Simulation summary

Crystal & Symmetry & System & Method & Cell volume per atom [Å³ per atom] & lab value \\
\hline
Mg3Ti2Ru & P4/mmm & - & r2SCAN meta-GGA & 18.5 & - \\
rhombohedral Al2AsIn3Sb4 & R3m & at 1 gigapascals & AM05 & 30.7 & - \\
tetragonal CuLa2Y & P4mm & - & r2SCAN meta-GGA & 29.3 & - \\
monoclinic Cu3O4Pb & Pc & - & DFT (PBEsol) & 12.3 & - \\
tetragonal AsIZn2 & I-42d & - & r2SCAN meta-GGA & 27.3 & - \\
cubic Co3Ga & Pm-3m & under biaxial strain of -2% in the (001) plane & DFT (PBEsol) & 10.9 & - \\
tetragonal Ir5Ni & P4/mmm & - & r2SCAN meta-GGA & 13.6 & - \\
triclinic S6TaV2 & P-1 & - & r2SCAN+rVV10 & 19.4 & - \\
rhombohedral CeIn3Na4S8 & R-3m & - & r2SCAN meta-GGA & 22.0 & - \\
trigonal CdO6SnTe & P312 & - & HSE06 hybrid DFT & 13.0 & - \\
Ba4AsTe3 & Pm-3m & - & PET-MAD-S 1.6 (machine-learned potential) & 42.2 & - \\
rhombohedral AlLiO2 & R-3m & - & SevenNet-l3i5+D3(BJ) (machine-learned potential) & 9.7 & AlLiO2 (P41212): volume 10.52 Å³/atom (diffraction) \\